Simulation summary

At the r2SCAN+rVV10 level, TlPb₂Se₂F (P3m1) shows a net magnetic moment μ of 0.00 Bohr magnetons per atom.
According to DFT (r2SCAN), NaNbN₂ (R3̄m) has an atomic volume of 11.9 Å³ per atom.
At the DFT-PBEsol level, YAlN2 (P3m1) (+2% biaxial strain in the (0001) plane) shows an elastic stiffness c33 of 171.0 GPa, an elastic stiffness c44 of 48.90 GPa, a total energy per atom referenced to zero strain of 5.448 meV per atom, a mean biaxial stress (tension positive) of 3.035 GPa, a Poisson's ratio (Hill) of 0.348 and a longitudinal wave velocity of the polycrystalline aggregate of 6.720 km s⁻¹.
At the DFT (r2SCAN) level, SrAu2Si2 (I4/mmm) shows a calculated density of 8.99 g/cm³ and a total density of states (TDOS) at EF of 0.30 per eV per atom.
According to DFT-PBEsol, LiSmS₂ (R3̄m) has a calculated density of 4.46 g/cm³.
According to DFT (r2SCAN), CsNbMoO₆ (Ima2) has a calculated density of 4.83 g/cm³, a ΔE vs. competing phases of -24 meV per atom and a cohesive energy per atom of 5.84 eV atom⁻¹.
According to DFT (r2SCAN), LaInSb₂ (Cmcm) has a net magnetic moment μ of 0.00 Bohr magnetons per atom.
According to DFT-PBEsol, BeAlNi₂ (Fm3̄m) has a heat of formation of -0.53 eV atom⁻¹.
According to PBEsol with the coupling to phonons, PdAsS (Pmn2₁) has a Sommerfeld constant γ of 6.52 mJ/(mol K²).
According to DFT (r2SCAN), YNiO3 (Pnma) has a highest magnetic moment on any atom of 1.32 Bohr magnetons and a magnetic energy difference ΔE = E_other − EFM (lowest-energy other order) of 10 meV per magnetic atom. When YNiO3 (phase not stated) is measured, the ordered moment is 1.4 μB (for Ni, Ni2+ site, expanded octahedra, neutron diffraction).
According to DFT-PBE, TaVC2 (P3m1) (on the lattice of TaSiC2) has an electronic DOS in a window of about ±0.2 eV centered on the Fermi energy of 0.807 states/eV per atom and a Fermi-surface average of vF of 3.105 10⁵ m/s.
According to DFT-PBEsol, BaMg₂Cd₂Te₅ (P4̄m2) has an atomic volume of 34.1 Å³ per atom.
According to DFT-PBEsol, CrB-type vanadium monoboride has an atomic volume of 8.9 Å³ per atom. In the lab, it shows a volume of 9.43 Å³/atom (diffraction).
According to DFT (LDA), AgRh₃ (Pm3̄m) has an atomic volume of 14.0 Å³ per atom.
At the SevenNet-0 (machine-learned potential) level, the neutral arsenic vacancy in BaAgAs (P6₃/mmc) (vs. pure elements, 24 atoms/cell) shows a ΔEf of 2.03 eV.
At the DFT (r2SCAN) level, LaZnBO₄ (I4̄) shows a calculated density of 5.58 g/cm³ and a cohesive energy per atom of 5.94 eV atom⁻¹.